CsCl-type VRu, started as P4/mmm
functional: r²SCAN
bulk modulus B_0: 273 GPa

yttrium bismuth vanadium oxide (YBiV₂O₈) (space group I4̄m2)
functional: r²SCAN
largest thickness-shear coupling k²: 0.3 %
maximum effective transverse piezoelectric coefficient e_31,f: 0.52 C/m2
largest energy harvesting figure of merit e_31,f²/ε: 1.0 GPa

SmPtGe (space group Pnma)
functional: anisotropic Eliashberg theory in PBEsol
T_c obtained by solving the anisotropic Eliashberg equations: 1.5 K

potassium titanium oxide (K₂Ti₈O₁₇) (space group C2/m)
functional: r²SCAN
avg. Bader vol. (K): 18.9 Å^3
avg. Bader vol. (Ti): 7.1 Å^3
avg. Bader vol. (O): 14.4 Å^3

Cr5Si3 (space group I4/mcm)
functional: PBE0
atomic volume: 13.5 A^3/atom
lab value: volume 12.18 Å³/atom (diffraction)

intermetallic HfAl₈ (space group I4/mmm)
functional: r²SCAN
unscreened plasma frequency: 5.76 eV
r.m.s. Fermi speed: 6.65 ×10⁵ m/s
λ × ρ_0: 10.8 ×10⁻¹⁶ Ω m²
minimum plasma energy ħω_p: 5.29 eV
maximum plasma frequency: 5.98 eV
resistivity–mean free path product along the best axis: 10.1 ×10⁻¹⁶ Ω m²

TaAu (space group Cmme), at 10 GPa
functional: PBEsol
lowest q = 0 optical phonon frequency ν_opt (minus sign if imaginary): 54.53 cm^-1

zirconium nickel silicide (Zr₂NiSi) (space group Amm2)
functional: r²SCAN
m(Ni): 0.20 μ_B

magnesium nickel oxide (MgNiO₃) (space group R3̄)
functional: r2SCAN+U
calculated E_g (direct): 1.94 eV

Bi2MgTiO6 (space group P1)
functional: r²SCAN
remark: signs depend on the cell's orientation
piezoelectric stress coefficient e31: -0.03 C/m2
piezoelectric stress coefficient e32: -0.15 C/m2
piezoelectric stress coefficient e33: 1.69 C/m2
piezoelectric stress coefficient e34: -0.37 C/m2
piezoelectric stress coefficient e35: 0.59 C/m2
piezoelectric stress coefficient e36: -0.10 C/m2

intermetallic TiIrCoAl (space group F4̄3m), Ni_Ir, 1 in 8
functional: r²SCAN
a: 5.978 Å
doped-site bond distance d_avg, averaged over the 8 nearest neighbours: 2.559 Å
ΔV/V (per-atom volumes): -0.698 %

intermetallic CaY₃Al₂ (space group Pmma)
functional: r²SCAN
DOS at E_F: 0.64 per eV per atom

cobalt selenide (Co₃Se₈) (space group R3̄)
functional: r²SCAN
G: 54.3 GPa
tensile modulus: 133 GPa
negative ratio of transverse to axial strain: 0.23
D_calc: 6.73 g/cm3
hydrostatic bulk modulus: 81.4 GPa
universal anisotropy index A^U: 0.18

Ni4BP7 (space group R3)
functional: LDA
net spin moment: 0.00 μB/atom

lanthanum manganese titanium oxide (LaMn₃Ti₄O₁₂) (space group Im3̄)
functional: HSE06
calculated energy gap for one spin direction: 2.52 eV

thortveitite-type In₂Si₂O₇(110)/trigonal HfSe₂(0001) junction
functional: r2SCAN+rVV10 with HSE06 band edges
ΔE_v (In₂Si₂O₇ relative to HfSe₂): -2.26 eV
ΔE_c (In₂Si₂O₇ relative to HfSe₂): 1.52 eV